Computed values

Calculations on iron boride (Fe5B6) in No. 65 with PBEsol+DMFT at 600 K with a fixed double counting yield a magnetic-ion character at the poorer band edge in DMFT, set to 0 if gapless or if a wide band determines the gap of 0.00 % and an electronic heat capacity coefficient by DMFT of 98 mJ/(mol K²). With r²SCAN, we obtain for MoHoO4Cl in No. 12 a Cv(50 K) of 34.3 J/(mol K), a Cv(100 K) of 77.0 J/(mol K), a Cv(200 K) of 118.3 J/(mol K), a Cv(298 K) of 137.2 J/(mol K), a Cv(600 K) of 161.0 J/(mol K) and a Cv(1000 K) of 169.4 J/(mol K). With r²SCAN, we obtain for the Hf-Al compound Hf5Al in No. 65 a ΔE_hull of 43 meV per atom, an energy of cohesion of 6.03 eV/atom, a N(EF) of 0.97 per eV per atom, a γ_bare of 13.68 mJ/(mol K²), a crystal density of 12.11 g cm⁻³ and a spin-orbit-corrected formation energy per atom of -0.130 eV/atom. With PBEsol+DMFT, we obtain for the Pt-Ni compound Pt5Ni3 in No. 119 a coefficient of the T-linear term in the electronic heat capacity of 52.864 mJ/(mol K²). With r²SCAN, we obtain for V8Al4C3N in P-3m1 a ΔE_hull of 10 meV per atom, an energy of cohesion of 5.63 eV/atom, a N(EF) of 0.58 per eV per atom, a γ_bare of 21.9 mJ/(mol K²) and a crystal density of 5.00 g cm⁻³. With PBEsol+DMFT, we obtain for a (11-20)-oriented surface of Co-Ag-Cu compound CoAgCu2 in No. 160 (3.9 Å thin film) a coefficient of the T-linear term in the electronic heat capacity of 69.32 mJ/(mol K²). Calculations on AuZn co-doped with Ni (5 of 10 Au sites) and Sb (5 of 10 Zn sites) with r²SCAN (remark: it fails the test of stability) yield a ΔV/V on formation from the elements of -4.56 %, an enthalpy of formation of -0.0927 eV/atom and an energy with respect to the most stable combination of other phases of 0.1451 eV/atom. Calculations on scandium rhodium arsenide (Sc6RhAs2) in No. 189 with r²SCAN yield a ΔE_hull of 21 meV per atom, an energy of cohesion of 4.89 eV/atom, a N(EF) of 0.50 per eV per atom, a γ_bare of 10.53 mJ/(mol K²) and a crystal density of 4.78 g cm⁻³. When Ni2HfAl (Fm-3m) is measured, the formation enthalpy is -232.8 kJ/mol (high-temperature direct synthesis calorimetry). When Ni2HfAl (Heusler, Fm-3m) is measured, the Sommerfeld coefficient is 10.848 mJ/(mol K²). With r²SCAN, we obtain for Ni2HfAl in P63/mmc a ΔE_hull of 0.0 meV per atom, an energy of cohesion of 5.47 eV/atom, a N(EF) of 0.61 per eV per atom, a γ_bare of 5.76 mJ/(mol K²), a crystal density of 9.44 g cm⁻³ and a spin-orbit-corrected formation energy per atom of -0.656 eV/atom. Calculations on the Ti-Ta-Al compound TiTaAl in No. 62 with r²SCAN yield a ΔE_hull of 64 meV per atom, an energy of cohesion of 5.70 eV/atom, a N(EF) of 0.68 per eV per atom, a γ_bare of 4.77 mJ/(mol K²), a crystal density of 8.43 g cm⁻³ and a spin-orbit-corrected formation energy per atom of -0.284 eV/atom. With r²SCAN, we obtain for hafnium aluminum silicide (Hf4AlSi) in No. 97 a ΔE_hull of 10 meV per atom, an energy of cohesion of 6.18 eV/atom, a N(EF) of 0.62 per eV per atom, a γ_bare of 8.70 mJ/(mol K²), a crystal density of 11 g cm⁻³ and a spin-orbit-corrected formation energy per atom of -0.560 eV/atom. With r2SCAN+rVV10, we obtain for Rb2AgSn3S8 in R3m a ΔE_hull of 55 meV per atom, an energy of cohesion of 3.52 eV/atom, a N(EF) of 0.14 per eV per atom, a γ_bare of 4.8 mJ/(mol K²), a crystal density of 3.74 g cm⁻³ and a spin-orbit-corrected formation energy per atom of -0.674 eV/atom.